Computed values

orthorhombic Y₂Ni₂Al (Immm)
functional: r2SCAN, at 300 K with vibrations
r2SCAN volume at room temperature including vibrational effects: 18.92 Å^3/atom

WC-type MoN (P-6m2)
functional: r2SCAN, at 300 K with vibrations
r2SCAN volume at room temperature including vibrational effects: 10.17 Å^3/atom
observed: MoN (P63mc): volume 10.01 Å³/atom (diffraction)